Calculated properties

TbAl (Pbcm, orthorhombic) by r²SCAN → constant-volume heat capacity at 50 K 17.2 J/(mol K), constant-volume heat capacity at 100 K 32.4 J/(mol K), constant-volume heat capacity at 200 K 43.6 J/(mol K), constant-volume heat capacity at 298 K 46.8 J/(mol K), constant-volume heat capacity at 600 K 49.0 J/(mol K), constant-volume heat capacity at 1000 K 49.6 J/(mol K)
ordered Tl₂Te₀.₅Se₂.₅ (I4/m, tetragonal) by r²SCAN+rVV10 → atomisation energy per atom 2.82 eV per atom, Fermi-level density of states 0.53 per eV per atom, bare electronic specific heat coefficient γ 6.20 mJ/(mol K²), mass per unit volume 8.16 g/cm³, formation energy with SOC -0.237 eV per atom
NaCe₂Se₄ (I4̄2d, tetragonal) by r²SCAN → E above hull 46 meV/atom, atomisation energy per atom 4.64 eV per atom, Fermi-level density of states 0.48 per eV per atom, bare electronic specific heat coefficient γ 7.98 mJ/(mol K²), mass per unit volume 5.88 g/cm³
SrRh₂Sn₂(100) (I4/mmm, tetragonal), 8.8 Å slab by PBEsol+DMFT → coefficient of the T-linear term in the electronic heat capacity 7.915 mJ/(mol K²)
Sc₃AgZn₈ (P3m1, trigonal) by r²SCAN → E above hull 18 meV/atom, atomisation energy per atom 2.56 eV per atom, Fermi-level density of states 0.56 per eV per atom, bare electronic specific heat coefficient γ 15.7 mJ/(mol K²), mass per unit volume 6.59 g/cm³
NiCuAl₂ (P4/mmm, tetragonal) by r²SCAN → E above hull 19 meV/atom, atomisation energy per atom 4.40 eV per atom, Fermi-level density of states 0.22 per eV per atom, bare electronic specific heat coefficient γ 2.04 mJ/(mol K²), mass per unit volume 5.96 g/cm³
ordered Ta₀.₅Nb₀.₅W₃ (Cmmm, orthorhombic) by r²SCAN → E above hull 8 meV/atom, atomisation energy per atom 7.85 eV per atom, Fermi-level density of states 0.36 per eV per atom, bare electronic specific heat coefficient γ 3.36 mJ/(mol K²), mass per unit volume 17.51 g/cm³, formation energy with SOC -0.066 eV per atom
Ca₃Zn₆Sn₅ (Pmmn, orthorhombic) by r²SCAN → E above hull 66 meV/atom, atomisation energy per atom 2.57 eV per atom, Fermi-level density of states 0.29 per eV per atom, bare electronic specific heat coefficient γ 9.7 mJ/(mol K²), mass per unit volume 5.82 g/cm³, formation energy with SOC -0.331 eV per atom
Cu₄GeO₄ (P4₂/n, tetragonal) by PET-MAD, harmonic, on a structure that the potential relaxed and DFT didn't → upper-to-lower edge frequency ratio of the lowest phonon band gap (machine-learning potential, 1 if no gap) 1.04, MLIP zero-point energy E_ZPE 56.2 meV/atom, vibrational contribution to the entropy at T = 298 K (ML potential) 240.3 J/(mol K)
Sr₂MgRuO₆ (Fm3̄m, cubic) by r²SCAN → E above hull 0.0 meV/atom, atomisation energy per atom 5.24 eV per atom, Fermi-level density of states 0.33 per eV per atom, bare electronic specific heat coefficient γ 7.7 mJ/(mol K²), mass per unit volume 5.44 g/cm³
NiSb with 3 of 10 Sb atoms replaced by Sn by r²SCAN → relative formation volume ΔVf/V_elements -16.8 %, formation enthalpy ΔHf -0.278 eV/atom, signed distance to the convex hull of competing phases (negative if stable) -0.018 eV/atom
shandite-type Ni₃In₂Se₂, under 16 GPa pressure by PBEsol+DMFT → coefficient of the T-linear term in the electronic heat capacity 9.744 mJ/(mol K²)
Y₄InSnN₂ (P6̄m2, hexagonal) by r²SCAN → E above hull 118 meV/atom, atomisation energy per atom 5.22 eV per atom, Fermi-level density of states 0.43 per eV per atom, bare electronic specific heat coefficient γ 8.08 mJ/(mol K²), mass per unit volume 6.10 g/cm³, formation energy with SOC -1.254 eV per atom
HfFeGa₂ (Pnma, orthorhombic) by r²SCAN → E above hull 3 meV/atom, atomisation energy per atom 4.58 eV per atom, Fermi-level density of states 0.45 per eV per atom, bare electronic specific heat coefficient γ 4.24 mJ/(mol K²), mass per unit volume 10.09 g/cm³, formation energy with SOC -0.404 eV per atom
Be₂B₂O₅ (Cm, monoclinic) by r²SCAN, harmonic → upper-to-lower edge frequency ratio of the lowest phonon band gap (r2SCAN, 1 if no gap) 1, zero-point energy EZP from r2SCAN phonons 127.1 meV/atom, r2SCAN phonon entropy Sph(298 K) 58.5 J/(mol K)
RuB (I41md) by r²SCAN → E above hull 80 meV/atom, atomisation energy per atom 6.52 eV per atom, Fermi-level density of states 0.61 per eV per atom, bare electronic specific heat coefficient γ 2.90 mJ/(mol K²), mass per unit volume 9.18 g/cm³
CoCu2 (P2/m), (001) surface, 6.2 Å film by PBEsol+DMFT → coefficient of the T-linear term in the electronic heat capacity 60.78 mJ/(mol K²)
Yb2CuOsO6 (C2/m) by r²SCAN+U → E above hull 84 meV/atom, Fermi-level density of states 1.17 per eV per atom, bare electronic specific heat coefficient γ 27.6 mJ/(mol K²), mass per unit volume 9.69 g/cm³, formation energy with SOC -2.255 eV per atom
CoCrSe₂ (Pmm2, orthorhombic) by r²SCAN+rVV10 → constant-volume heat capacity at 50 K 28.4 J/(mol K), constant-volume heat capacity at 100 K 60.4 J/(mol K), constant-volume heat capacity at 200 K 86.0 J/(mol K), constant-volume heat capacity at 298 K 92.8 J/(mol K), constant-volume heat capacity at 600 K 98.0 J/(mol K), constant-volume heat capacity at 1000 K 99.2 J/(mol K)
ZrCo₆Ge₆ (P6/mmm, hexagonal) by r²SCAN → E above hull 60 meV/atom, atomisation energy per atom 4.59 eV per atom, Fermi-level density of states 0.52 per eV per atom, bare electronic specific heat coefficient γ 16.0 mJ/(mol K²), mass per unit volume 8.72 g/cm³; vs experimental value: density = 8.45 g/cm³
RhPt₄ (R3̄m, rhombohedral) by r²SCAN → E above hull 10 meV/atom, atomisation energy per atom 5.64 eV per atom, Fermi-level density of states 1.26 per eV per atom, bare electronic specific heat coefficient γ 14.85 mJ/(mol K²), mass per unit volume 19.47 g/cm³, formation energy with SOC -0.006 eV per atom
Tl₂Sn₃S₆ (C2/m, monoclinic) by r²SCAN+rVV10 → E above hull 65 meV/atom, atomisation energy per atom 3.51 eV per atom, Fermi-level density of states 0.52 per eV per atom, bare electronic specific heat coefficient γ 13.5 mJ/(mol K²), mass per unit volume 5.62 g/cm³, formation energy with SOC -0.426 eV per atom
MoWIr2Co4 (Amm2) by PBEsol+DMFT → coefficient of the T-linear term in the electronic heat capacity 27.544 mJ/(mol K²)
MoPt₃ (P6₃/mmc, hexagonal) by PBEsol+DMFT → coefficient of the T-linear term in the electronic heat capacity 8.160 mJ/(mol K²)
anti-rutile Ti₂N, under uniaxial strain of -1.5% in the [001] direction by PBEsol+DMFT → coefficient of the T-linear term in the electronic heat capacity 4.395 mJ/(mol K²)
LiPd₇As₂ (I4/mmm, tetragonal) by r²SCAN, harmonic → upper-to-lower edge frequency ratio of the lowest phonon band gap (r2SCAN, 1 if no gap) 1.12, zero-point energy EZP from r2SCAN phonons 28.9 meV/atom, r2SCAN phonon entropy Sph(298 K) 359 J/(mol K)
NiS (Fm3̄m, cubic) by GGA-PBEsol → average linear CTE at 300 K 14.16 ppm/K, Grüneisen γ(300 K) 2.144, Cp (300 K) 48.76 J/(mol K), entropy at 298.15 K 63.46 J/(mol K); vs experimental value: NiS (R3m): linear thermal expansion coefficient = 14.5 10⁻⁶/K (295 K); NiS (α): standard entropy = 12.66 cal/(mol K) (298 K); NiS (γ, R3m): heat capacity = 47.1 J/(mol K) (298.15 K)
LaPt₃In₃ (P6₃/m, hexagonal) by r²SCAN → E above hull 92 meV/atom, atomisation energy per atom 4.78 eV per atom, Fermi-level density of states 0.50 per eV per atom, bare electronic specific heat coefficient γ 8.19 mJ/(mol K²), mass per unit volume 10.98 g/cm³, formation energy with SOC -0.728 eV per atom
Sc₂MnGa₃ (P6₃/mmc, hexagonal) by r²SCAN → E above hull 0.0 meV/atom, atomisation energy per atom 3.87 eV per atom, Fermi-level density of states 0.34 per eV per atom, bare electronic specific heat coefficient γ 4.80 mJ/(mol K²), mass per unit volume 5.72 g/cm³
α-BiFeO₃ by r²SCAN+U → equilibrium volume at 300 K 12.66 A^3/atom, theoretical density at a temperature of 300 K 8.21 g/cm³, bulk modulus without zero-point or thermal effects 107 GPa, bulk modulus (0 K) 103 GPa, bulk modulus (300 K) 99 GPa, heat capacity at constant pressure (T = 300 K) 103.5 J/(mol K); vs experimental value: volume = 12.47 Å³/atom (295 K, diffraction), density = 8.331 g/cm³ (perovskite, from unit-cell volume), bulk modulus = 100 GPa (powder, synchrotron XRD in a diamond anvil cell at room temperature)
La₂Pd₄Ga₃Al (P4̄m2, tetragonal) by r²SCAN → E above hull 11 meV/atom, atomisation energy per atom 4.51 eV per atom, Fermi-level density of states 0.68 per eV per atom, bare electronic specific heat coefficient γ 16.1 mJ/(mol K²), mass per unit volume 7.95 g/cm³
LaMnOTe₂ (C2/m, monoclinic) by r²SCAN → S_vib(50 K) 27.0 J/(mol K), S_vib(100 K) 73.5 J/(mol K), S_vib(200 K) 141.5 J/(mol K), S_vib(298 K) 187.0 J/(mol K), S_vib(600 K) 271.5 J/(mol K), S_vib(1000 K) 334.5 J/(mol K)